Calculated properties

At the hybrid DFT (HSE06) level, HfTiGe2O8 in No. 82 (1/1 superlattice) shows a calculated VBM–CBM gap of 4.31 eV. According to PBEsol+DMFT, HfNb2Au in No. 123 has a calculated VBM–CBM gap of 0.00 eV. According to DFT (r2SCAN), ScFeNiAl in No. 216 has a calculated VBM–CBM gap of 0.00 eV. At the hybrid DFT (HSE06) level, LiMgCdInTe4 in No. 82 shows a calculated VBM–CBM gap of 2.31 eV. At the hybrid DFT (HSE06) level, Tl2PbHgCl4 in No. 12 shows a calculated VBM–CBM gap of 2.24 eV. According to DFT (r2SCAN), TiVCo2SnBi in No. 82 (ISPIN = 1) has a calculated VBM–CBM gap of 0.90 eV. According to hybrid DFT (HSE06), AgSbF4 in I41md has a calculated VBM–CBM gap of 3.51 eV. At the hybrid DFT (HSE06) level, Ra2PtH4 in No. 139 shows a calculated VBM–CBM gap of 2.51 eV. According to r²SCANh, VMoO5 in No. 85 (at the r2SCAN+U+rVV10 geometry) has a calculated VBM–CBM gap of 2.52 eV. Experiment gives it an optical gap of 0.9 eV (direct allowed plot, lower of two edges, photoacoustic spectroscopy). At the DFT (r2SCAN) level, the (100) surface of YIrPtSi2 in P4/nmm (6.1 Å film) shows a calculated VBM–CBM gap of 0.00 eV. According to r²SCAN+rVV10, CuPt3O8 in No. 166 has a calculated VBM–CBM gap of 0.00 eV. At the HISS level, pyrite-type SiP2 (r2SCAN-optimized structure) shows a calculated VBM–CBM gap of 0.00 eV. In the lab, SiP2 (phase not stated) shows a band gap of 2.0 eV. At the hybrid DFT (HSE06) level, NaAc4AuO8 in No. 65 shows a calculated VBM–CBM gap of 3.44 eV. At the DFT (r2SCAN) level, Hf3Zr3Pt4Ni2 in No. 2 (2/2 superlattice) shows a calculated VBM–CBM gap of 0.00 eV. According to PBEsol+SOC, ScOF in No. 216 has a calculated VBM–CBM gap of 4.59 eV. According to hybrid DFT (HSE06), Ba2Bi3 in No. 71 (+2% biaxial strain parallel to (001)) has a calculated VBM–CBM gap of 0.00 eV. Measurements on unstrained Ba2Bi3 (Immm) find a band gap of 0 eV (a metal, no gap). At the vdW-DF3-opt1 level, Sr2Ag6AlGa3 in No. 187 shows a calculated VBM–CBM gap of 0.00 eV. At the hybrid DFT (HSE06) level, Fr2AuBr in R-3m shows a calculated VBM–CBM gap of 3.07 eV. According to hybrid DFT (HSE06), Sr4LaO(BO3)3 in Cm has a calculated VBM–CBM gap of 5.72 eV. At the DFT (r2SCAN) level, Y8Zn2Ga in C2/m shows a calculated VBM–CBM gap of 0.00 eV. According to DFT (r2SCAN), La8Al in No. 139 has a calculated VBM–CBM gap of 0.00 eV. At the DFT (r2SCAN) level, SrAlH5 in No. 57 shows a calculated VBM–CBM gap of 3.40 eV. According to r²SCAN+rVV10, NaTlRuCl6 in No. 5 has a calculated VBM–CBM gap of 0.41 eV. According to hybrid DFT (HSE06), Sr2Ca(BO3)2 in No. 12 has a calculated VBM–CBM gap of 5.69 eV.